Computed values

According to r2SCAN+rVV10, LuSCl in Pmmn, orthorhombic (orbitals: Cl Lu S) has a share of S s at the top of a free layer's filled states of 0.0 %, a share of S p at the top of a free layer's filled states of 81 %, a share of Cl s at the bottom of a free layer's empty states of 0.0 %, a share of Cl p at the bottom of a free layer's empty states of 5 %, a share of Lu s at the bottom of a free layer's empty states of 12 % and a share of Lu d at the bottom of a free layer's empty states of 73 %.

At the DFT-r2SCAN level, K2NiF4-type Sr$_{2}$TiO$_{4}$ shows a bulk modulus of 139 GPa.

According to DFT-PBEsol, Mg$_{2}$TiNiH$_{4}$ in P4/mmm, tetragonal has a calculated band gap of 0.00 eV.

According to PBE+D3, Ga$_{2}$BP$_{3}$ in P3m1, trigonal has a calculated smallest direct gap of 0.885 eV.

At the DFT-PBE level, BaTeO$_{3}$ in R3m, rhombohedral shows a density of 5.40 g/cm³, an energy above competing phases of 90 meV/atom and a cohesive energy of 4.57 eV/atom.

At the DFT-r2SCAN level, MgV2Mo in Fm-3m shows a density of 5.92 g/cm³, a cohesive energy of 4.01 eV/atom and a states at Fermi level of 0.10 per eV per atom.

According to DFT-PBEsol, wurtzite ZnS in P6$_{3}$mc, hexagonal (under uniaxial strain of +1% in the [0001] direction) has a bulk modulus of 78 GPa. When unstrained ZnS (P63mc) is measured, the bulk modulus is 76 GPa (single crystal).

At the DFT-r2SCAN level, Rb in Im$\bar{3}$m, cubic (at p = 2 GPa) shows a calculated band gap of 0.00 eV. Experimentally, Rb (Im-3m) at ambient pressure has a band gap of 0 eV (a metal, no gap).

At the r2SCAN+rVV10 level, Zr2TiBeN in Cmcm shows a width of the hyperbolic range of photon energy of 0.00 eV, a chroma C* of 10, a lightness L* of 78, a redness a* of -1, a yellowness b* of 10 and a least plasma energy over polarisations of 2.45 eV.

According to DFT-r2SCAN, Eu$_{2}$C$_{6}$SF in P3m1, trigonal has a bulk modulus of 103 GPa.

At the DFT-PBE level, EuCo$_{2}$Ni$_{2}$B$_{4}$ in P$\bar{4}$, tetragonal shows a largest atomic moment of 6.52 μB, a magnetisation of 0.01 T, a size of the spin polarisation at Fermi level of 4 % and a lead of parallel spins over the best other order of -1 meV per magnetic atom.

At the linear response in r2SCAN level, LaRhH3 in Pm-3m shows an electron-phonon coupling λ in r2SCAN of 0.63.

At the PET-OMAD-S (machine-learned potential) level, MgSiO$_{3}$ ilmenite (at p = 9 GPa) (remark: without LO-TO splitting) shows a highest zone-center phonon of 817 cm⁻¹. As measured, MgSiO3 (R-3) at ambient pressure has a highest zone-centre phonon of 802 cm⁻¹ (powder, 293 K, Raman spectroscopy).

At the DFT-PBEsol level, hcp Y in P6$_{3}$/mmc, hexagonal shows a phonon-limited resistivity at 300 K of 51.0 μΩ cm. Measurements on it find a resistivity of 59.5 μΩ cm (electrical conductivity).

According to DFT-r2SCAN, LuRh$_{3}$In$_{2}$ in P6/mmm, hexagonal has a density of 10.36 g/cm³, an energy above competing phases of 349 meV/atom, a cohesive energy of 4.65 eV/atom and a states at Fermi level of 0.61 per eV per atom.

At the DFT-r2SCAN level, RbScO$_{2}$ in P6$_{3}$/mmc, hexagonal shows a density of 4.61 g/cm³, an energy above competing phases of -27 meV/atom and a cohesive energy of 5.55 eV/atom.

According to GFN1-xTB (tight binding), zinc-blende InP in F-43m has a volume of 26.7 Å³ per atom. In the lab, it shows a volume of 25.41 Å³/atom (diffraction).

At the r2SCAN+rVV10 level, Tl2PdBr2Cl2 in Cmmm shows a magnetic moment of 0.00 μB per atom.

According to DFT-PBEsol, O3-type NaCoO$_{2}$ (under uniaxial strain of +1.6% in the [1$\bar{1}$00] direction) has an energy relative to the unstrained cell of 2.039 meV/atom and a uniaxial stress, positive in tension of 4.491 GPa.

According to r2SCAN+U, Li5Fe3O8 in F222 has a largest atomic moment of 3.91 μB, a magnetisation of 0.00 T and a lead of parallel spins over the best other order of -55 meV per magnetic atom.

At the r2SCAN+rVV10 level, Cu2ZrCl6 in P-3 shows a volume of 22.5 Å³ per atom.

At the r2SCAN+rVV10 level, K$_{2}$MoO$_{2}$S$_{2}$ in C2/c, monoclinic shows a static dielectric constant of 6.2.

At the DFT-PBE level, L12 Pt$_{3}$In (ε$_{biax}$ = -1.5% in the (001) plane) shows a density of states within about 0.2 eV of the Fermi level of 0.722 states/eV per atom and a mean Fermi velocity of 3.996 10⁵ m/s.

At the DFT (LDA) level, AgAl in I4$_{1}$/amd, tetragonal (remark: without LO-TO splitting) shows a highest zone-center phonon of 274 cm⁻¹.

At the DFT-r2SCAN level, MgCo6P4 in P-6m2 shows a density of 6.79 g/cm³, a cohesive energy of 4.50 eV/atom and a states at Fermi level of 0.40 per eV per atom.

At the DFT-PBEsol level, Ca3BN3 in P4/mmm (-2.4% biaxial strain in the (001) plane) shows a lattice constant a of 3.435 Å, a lattice constant c of 8.196 Å, a density of 2.972 g/cm³, a mean distance to the nearest neighbour of 1.895 Å, a shortest distance from N to its first shell of neighbours of 1.351 Å and a longest distance from N to its first shell of neighbours of 2.429 Å. Experimentally, unstrained Ca3BN3 (P4/mmm) has a = 3.549, c = 8.214 Å (diffraction).

According to DFT-PBEsol, NaNCO in R3m (+1.5% biaxial strain in the (0001) plane) has a volume of 14.5 Å³ per atom. In the lab, unstrained NaNCO (R3m) shows a volume of 13.93 Å³/atom (diffraction).

According to DFT-r2SCAN, F7GeKSr in C2 has a calculated band gap of 6.17 eV.

At the DFT (LDA) level, the (100) surface of Ni3Fe in I4/mmm (7.1 Å film) shows a magnetic moment of 1.18 μB per atom.

At the r2SCAN+U level, scheelite LuVO$_{4}$ shows a formation energy of -3.16 eV per atom.

At the DFT (LDA) level, TaNbC$_{2}$ in P$\bar{3}$m1, trigonal shows a density of states within about 0.2 eV of the Fermi level of 0.463 states/eV per atom and a mean Fermi velocity of 4.183 10⁵ m/s.

At the rev-vdW-DF2 level, NbMo2 in I4/mmm shows a formation energy of -0.11 eV per atom.